Simulation summary

formula & system & functional & result & lab value \\
\hline
C1b MnPtSn & - & BEEF-vdW & unit-cell edge length a 6.287 angstrom & a = 6.263 Å (diffraction) \\
Fe7Ni2 & (0001) film, around 7 Å thick, {111} surface in the parent cubic setting & DFT (PBEsol) & unit-cell edge length a 3.982 angstrom; mean distance to the closest neighbouring atom 2.319 angstrom; thickness d from the bottommost to the topmost atom 6.141 angstrom & - \\